First-principles data

compound; symmetry; case; method; result; experiment
orthorhombic perovskite CsSrCl₃; -; -; DFT-r2SCAN; "ρ 3.05 g cm⁻³; signed distance to the hull of all other phases (positive above) -2 meV/atom; cohesive energy 3.91 eV per atom"; -
LuPd₃; Pm-3m; -; DFT-PBEsol; compression modulus 158 GPa; -
BaSrFe₂O₅; I222; -; r2SCAN+rVV10; heat of formation -2.34 eV per atom; -
CsBe2H5; C2; -; DFT-r2SCAN; magnetization M 0.00 μB per atom; -
Ga₄Al₂NAs₅; P3m1; -; GFN1-xTB (tight binding); lowest zone-center optical phonon frequency (negative if imaginary) 28.47 1/cm; -
hexagonal BaCl₂; -; -; r2SCAN0; volume per atom 29.3 Å3/atom; BaCl2 (Fm-3m): volume = 32.95 Å³/atom (diffraction)
rocksalt CaSe; Fm-3m; (001) biaxial strain, ε = +1.2%; DFT-PBEsol; "polycrystalline P-wave velocity 4.911 km/s; polycrystalline transverse sound velocity 2.949 km/s; Debye temperature derived from elastic moduli 329.1 K"; -
Na₆Nb₃SbO₄(PO₄)₆; P1; -; BEEF-vdW; heat of formation -2.25 eV per atom; -